First-principles data

crystal, symmetry, case, measured, method, remark, result
B₈Cd₁₄O₂₅, P1, -, -, r2SCAN meta-GGA, -, calculated minimum direct band gap 1.75 eV
Nd₅O₁₂Tc₂, C2/m, -, -, HSE06 hybrid DFT, 4f levels left out, calculated minimum direct band gap 1.24 eV
BiGa₂P, I4̄2d, -, -, HSE06 hybrid DFT, -, calculated minimum direct band gap 0.44 eV
CeF₆Hg₃Se₂, C2/m, -, -, HSE06 hybrid DFT, -, calculated minimum direct band gap 2.59 eV; calculated E_gap with SO coupling 2.43 eV; calculated direct band gap with SOC 2.49 eV
C₁₂H₂₀CuN₁₂Na₂O₁₈, P1̄, -, -, HSE06 hybrid DFT, -, calculated minimum direct band gap 4.85 eV
K2ReBr5Cl, I4mm, -, -, r²SCAN+rVV10, -, calculated minimum direct band gap 1.81 eV; calculated E_gap with SO coupling 1.40 eV
TlNbS3, Pnma, -, -, HSE06 hybrid DFT, -, calculated minimum direct band gap 0.88 eV
H₅K₃Ni, P4/mbm, -, -, r2SCAN meta-GGA, -, calculated minimum direct band gap 2.39 eV
SnNb2O6, C2/c, -, -, HSE06 hybrid DFT, -, calculated minimum direct band gap 2.78 eV
Cs₂O₇P₂Sr, C2/c, -, -, r2SCAN meta-GGA, -, calculated minimum direct band gap 5.73 eV
RbK3Mg2Sn2, Pm, -, -, r2SCAN meta-GGA, -, calculated minimum direct band gap 0.69 eV; calculated E_gap with SO coupling 0.39 eV
C₁₈H₁₂N₆, P1̄, -, -, HSE06 hybrid DFT, -, calculated minimum direct band gap 3.95 eV; calculated E_gap with SO coupling 3.85 eV
Be₂Ca₂CuP₃, P6₃/mmc, -, -, HSE06 hybrid DFT, -, calculated minimum direct band gap 1.43 eV; calculated E_gap with SO coupling 0.36 eV; calculated direct band gap with SOC 1.42 eV
Ba3Bi2TeO9, P-3c1, on the r2SCAN structure, -, PBE0, -, calculated minimum direct band gap 3.95 eV
Li₂O₆SnTe, Pnn2, -, band gap = 4.0 eV, HSE06 hybrid DFT, -, calculated minimum direct band gap 4.28 eV
GaIrNiTi, F4̄3m, -, -, HSE06 hybrid DFT, -, calculated minimum direct band gap 1.21 eV
MgO₆Os₂, P4₂/mnm, -, -, HSE06 hybrid DFT, -, calculated minimum direct band gap 1.54 eV
hexagonal FeInO₃, P6₃/mmc, -, -, HSE06 hybrid DFT, -, calculated minimum direct band gap 3.09 eV; mass per unit volume 6.19 g cm⁻³; energy relative to the most stable decomposition products 8 meV per atom
AsPO5, C2/c, -, -, HSE06 hybrid DFT, -, calculated minimum direct band gap 4.87 eV; calculated E_gap with SO coupling 4.87 eV
tungsten dioxide, Pmn2₁, -, "WO2 (monoclinic, P21/c): density = 10.8 g/cm³ (298 K)", HSE06 hybrid DFT, -, calculated minimum direct band gap 1.51 eV; mass per unit volume 10.88 g cm⁻³; energy relative to the most stable decomposition products 78 meV per atom
Cl₆NiRbTl, P312, -, -, HSE06 hybrid DFT, -, calculated minimum direct band gap 3.52 eV; calculated E_gap with SO coupling 3.49 eV
germanium dioxide, Fddd, -, "GeO2 (rutile, P42/mnm): band gap = 4.68 eV (10 K, optical absorption)", HSE06 hybrid DFT, -, calculated minimum direct band gap 5.36 eV; calculated E_gap with SO coupling 5.36 eV
SrCdSbF, P4/nmm, -, -, HSE06 hybrid DFT, -, calculated minimum direct band gap 1.38 eV; calculated E_gap with SO coupling 1.16 eV
NiPd2P4S2, P21/c, -, -, HSE06 hybrid DFT, -, calculated minimum direct band gap 2.12 eV
Cs2NiSb2, Cmcm, -, -, r²SCAN+rVV10, -, calculated minimum direct band gap 0.62 eV; calculated E_gap with SO coupling 0.61 eV
FrN₂P, C2/c, -, -, HSE06 hybrid DFT, -, calculated minimum direct band gap 4.08 eV; calculated E_gap with SO coupling 4.08 eV; calculated direct band gap with SOC 4.08 eV
NaPuO4, P21/c, -, -, HSE06 hybrid DFT, -, calculated minimum direct band gap 3.28 eV
niobium iron antimonide, F4̄3m, -, "band gap = 0.51 eV (at an unstated temperature, from high-temperature transport measurements)", HSE06 hybrid DFT, -, calculated minimum direct band gap 2.12 eV; calculated E_gap with SO coupling 1.25 eV; calculated direct band gap with SOC 2.11 eV
CuGaGeS₄, I4̄, -, -, HSE06 hybrid DFT, -, calculated minimum direct band gap 2.83 eV
BaCdPo₂, Pnma, -, -, HSE06+D3, -, calculated minimum direct band gap 1.08 eV; calculated E_gap with SO coupling 0.37 eV; mass per unit volume 7.71 g cm⁻³; energy relative to the most stable decomposition products 20 meV per atom
CrPHS, R3m, -, -, HSE06 hybrid DFT, -, calculated minimum direct band gap 1.20 eV; calculated E_gap with SO coupling 1.19 eV
Cl₆Cs₃Sc, C2/c, -, -, r²SCAN+rVV10, -, calculated minimum direct band gap 4.48 eV